Fe2CrGa (F-43m)
functional: DFT-r2SCAN
absorptive part of the interband relative permittivity at 0.5 eV: 35
absorptive part of the interband relative permittivity at 0.75 eV: 20
absorptive part of the interband relative permittivity at 1 eV: 11
absorptive part of the interband relative permittivity at 1.25 eV: 30
absorptive part of the interband relative permittivity at 1.5 eV: 32
absorptive part of the interband relative permittivity at 2 eV: 20

At2 K2 O1 Rb2 (#139)
functional: r2SCAN+rVV10
rubidium 4p occupation number per atom: 6.0
rubidium 4p band centre (filled states only, valence band top at zero): -11.68 eV
potassium 3p occupation number per atom: 6.0
potassium 3p band centre (filled states only, valence band top at zero): -13.92 eV
oxygen 2p occupation number per atom: 5.4
oxygen 2p band centre (filled states only, valence band top at zero): -0.33 eV

Ca1 Ga3 La1 S7 (#4)
functional: DFT-r2SCAN
√⟨u²⟩ per Cartesian component for Ca at 298 K: 0.156 Å
√⟨u²⟩ per Cartesian component for La at 298 K: 0.105 Å
√⟨u²⟩ per Cartesian component for Ga at 298 K: 0.100 Å
√⟨u²⟩ per Cartesian component for S at 298 K: 0.119 Å

Al6 Cu1 Ir2 Ni1 (#38), at 5 GPa
functional: BEEF-vdW
theoretical bandgap energy: 0.0 eV

NiAs-type ScTe (P63/mmc)
functional: r2SCAN, from the Fermi surface
directionally averaged Drude plasma energy: 3.09 eV

O9 Pu2 Rb3 Tl1 (#164)
functional: DFT-r2SCAN
theoretical bandgap energy: 0.9 eV

GaTe (R-3m)
functional: DFT-HSE06
theoretical smallest direct band-gap energy E_g,dir: 1.24 eV
theoretical band gap with SOC: 0.69 eV
theoretical SOC-corrected minimum direct gap: 1.14 eV
measured: GaTe (C2/m): band gap 1.69 eV (298 K); GaTe (P63/mmc): smallest direct gap 1.45 eV (film, optical transmission)

Al3 Mn1 V12 (#47)
functional: DFT-r2SCAN
mean atomic volume: 14 Å³/atom

Al1 Cu10 Ga5 In4 S20 (#1)
functional: DFT-HSE06
theoretical bandgap energy: 1.8 eV

CaRu2Sb2 (I4/mmm)
functional: DFT-r2SCAN
abs. cross section per particle volume (small sphere in water, 400–700 nm): 18 μm²/μm³
abs. cross section per particle volume (small sphere in water, 700–1350 nm): 6.7 μm²/μm³

Cu2CoSnSe4 (I-42m), (001) surface, ending in half a plane of Cu over 2 Se, from the bulk band edges
functional: DFT-HSE06
surface ionization energy: 5.4 eV

Cr1 Mn4 Te8 (#12)
functional: r2SCAN+rVV10
average Bader charge of Mn: 0.92 e
average Bader charge of Cr: 0.94 e
average Bader charge of Te: -0.58 e

La1 Se3 Sr2 (#164)
functional: r2SCAN+rVV10
L* (CIELAB colour): 37
CIELAB a* (+ red, − green): 21
CIELAB b* (+ yellow, − blue): -8
C* (CIELAB color): 23

Mg4 Mn1 Se5 (#82)
functional: r2SCAN+rVV10
⟨μ_spin(Mn)⟩ including induced moments: 5 μ_B

Cd4S2SeTe (R3m), -0.75% uniaxial strain along [1-100]
functional: DFT-PBEsol
lowest q = 0 optical phonon frequency ν_opt (minus sign if imaginary): 23.66 cm-1

Fe2B (I4/mcm), spins parallel
functional: DFT-PBEsol
theoretical bandgap energy: 0.0 eV
measured: Fe2B (I4/mcm): band gap 0 eV (a metal, no gap)